Computed values

V2AlC MAX phase; GGA-PBE; atomic volume: 12 Å3/atom
Li2CaSnS4 in I-42m; GGA-PBEsol; atomic volume: 21 Å3/atom
Ba3Zr2O5(O2)2 in Immm; r²SCAN+rVV10; atomic volume: 15 Å3/atom
BaAl2Po4 in P4/nbm; r²SCAN+rVV10; atomic volume: 37 Å3/atom
LiLaMg2 in Fm-3m; r²SCAN; atomic volume: 27 Å3/atom
Tm2SiI2 in R-3m; optB86b-vdW; atomic volume: 31 Å3/atom
Pb2LuSbO6 in R3; r²SCAN+rVV10; atomic volume: 14 Å3/atom
ThAu2Si2 in I4/mmm; r²SCAN+rVV10; atomic volume: 19 Å3/atom
ceria (CeO2) in Fm-3m, uniaxial strain ∥ [111]: +1%; GGA-PBEsol; atomic volume: 13 Å3/atom [measured: unstrained CeO2 (Fm-3m): volume = 13.20 Å³/atom (diffraction)]
AsO2Cl3 in P21; r²SCAN+D4; atomic volume: 22 Å3/atom
PdAuBi2 in P-3m1; r²SCAN; atomic volume: 24 Å3/atom
CsTlSn2Se6 in P1; HSEsol; atomic volume: 32 Å3/atom